First-principles data

GaAlAsBi in I2₁2₁2₁, #24 / r2SCAN / isotropic shear modulus μ (Hill approximation): 34.48 GPa / E_Hill: 86.04 GPa / ν_VRH: 0.248 / longitudinal wave speed c_L in a polycrystal: 4.193 km/s / transverse wave speed c_T in a polycrystalline solid: 2.428 km/s
delta′-NbN in P63/mmc, -1% biaxial strain in the (0001) plane / SevenNet-0 (machine-learned potential) / lowest zone-centre optic mode frequency (negative when imaginary): 114.0 cm^-1
Pd₅HgAs in P4/mmm, #123 / r2SCAN / density: 11.75 g/cm3 / formation energy with respect to competing phases: -36 meV/atom / E_coh per atom: 3.74 eV/atom / DOS at E_F: 0.35 per eV per atom
Sr₂PbSnO₆ in P4/mmm, #123 / PBE (remark: doubtful: it includes the strain energy of another functional's geometry) / E_form: -1.85 eV/atom
Pt₂SeI₂ in I-4m2, #119 / r2SCAN+D4 / density: 8.50 g/cm3 / formation energy with respect to competing phases: 68 meV/atom
Cs₂CdF₄ in I4/mmm, #139 / PBE0 / PBE0 band gap: 6.87 eV
Y₂MgSn in Fm-3m, #225 / PBEsol / density: 5.28 g/cm3 / DOS at E_F: 0.71 per eV per atom
LiNi₂Si in Fm-3m, #225 / LDA (remark: doubtful: it includes the strain energy of another functional's geometry) / E_form: -0.55 eV/atom
rock-salt LiI, uniaxial [001] strain of -1% / PBE / volume: 27.6 Å^3/atom [observed: unstrained LiI (Fm-3m): volume 27.00 Å³/atom (diffraction)]
CsLiWO₄ in F-43m, #216 / r2SCAN / volume: 21.5 Å^3/atom
Cu in Fm-3m / RPBE / volume: 12.4 Å^3/atom [observed: volume 11.79 Å³/atom (293 K, diffraction)]
K₃SiF₇ in P4/mbm, #127 / r2SCAN+rVV10 / density: 2.96 g/cm3 / formation energy with respect to competing phases: 0 meV/atom / E_coh per atom: 4.63 eV/atom
CuF₃ in I4/mcm, #140 / r2SCAN / E_form: -1.63 eV/atom
PbF₃ in Cmme, #67 / r2SCAN+rVV10 / theoretical lowest direct bandgap: 2.46 eV
Tl2CuScCl6 in Fm-3m / r2SCAN / average electron effective mass: 2.31 m0
NbSiP in P4/nmm, #129 / r2SCAN / density: 5.54 g/cm3 / formation energy with respect to competing phases: 16 meV/atom / E_coh per atom: 5.55 eV/atom / DOS at E_F: 0.23 per eV per atom
B2 CaPd / r2SCAN / C44: 27.00 GPa / Drude plasma energy ħω_p averaged over directions: 4.837 eV / orientation-averaged ρλ product: 16.93 10⁻¹⁶ Ω m² / ν_VRH: 0.341 / longitudinal wave speed c_L in a polycrystal: 3.991 km/s / transverse wave speed c_T in a polycrystalline solid: 1.960 km/s
Ti₂TcHg in P4/mmm, #123 / r2SCAN / density: 9.85 g/cm3 / formation energy with respect to competing phases: -3 meV/atom / E_coh per atom: 4.39 eV/atom / DOS at E_F: 0.74 per eV per atom
ReCuAl in P4/nmm, #129 / r2SCAN+rVV10 / density: 11.68 g/cm3 / formation energy with respect to competing phases: -3 meV/atom / E_coh per atom: 5.56 eV/atom / DOS at E_F: 0.30 per eV per atom
ScAcO₃ in R-3c, #167 / r2SCAN / E_form: -3.82 eV/atom
Li₂FeO₃ in C2/m, #12, double counting: following, kelvin: 600 / PBEsol+DMFT at 600 K, paramagnetic / max. long-lived local moment m_z (DMFT, PM phase): 3.8 μB / largest DMFT instantaneous on-site magnetic moment (z component): 3.93 μB
K₃AgBr₄ in Pm-3m, #221 / LDA (remark: doubtful) / directionally averaged hole effective mass (harmonic mean): 0.829 m0
Mn(OH)Cl in Pmn2₁, #31 / r2SCAN+U+rVV10 / density: 3.38 g/cm3
Ag₂Te₂S₅ in P2, #3, spin polarisation off / PBE / E_form: 0.05 eV/atom
A15 Nb₃Sn in Pm-3n, #223, under biaxial strain of +1.5% in the (001) plane / r2SCAN / volume: 18.9 Å^3/atom [observed: unstrained Nb3Sn (Pm-3n): volume 18.64 Å³/atom (diffraction)]
LiC in Immm, at 8 GPa / PBEsol / lowest zone-centre optic mode frequency (negative when imaginary): 314.0 cm^-1 / average lattice thermal conductivity at 300 K: 22.79 W/(m·K) / isotopically pure lattice thermal conductivity κ_pure at 300 K, averaged over x, y and z: 23.39 W/(m·K)
tetragonal YC2 in I4/mmm / PW91 / DOS near E_F (about ±0.2 eV): 0.263 states/eV per atom / Fermi-surface average of v_F: 9.125 10⁵ m/s
MoSb₂O₆ in Pc, #7 / r2SCAN / ε_inf: 5.79
HfWN₂ in P-6m2, #187, [0001], [11-20] shear strain component = +4.5% / PBE / theoretical E_g: 0.00 eV
La₃GaO in Pm-3m, #221 / r2SCAN / density: 6.65 g/cm3 / formation energy with respect to competing phases: 7 meV/atom / E_coh per atom: 5.01 eV/atom / DOS at E_F: 0.53 per eV per atom
BiTeI in Pnma, #62 / r2SCAN, of the electrons alone, at long wavelengths / Δn: 0.610 / n: 3.209
antifluorite Na₂S / GW (G₀W₀@PBE) / theoretical E_g: 4.28 eV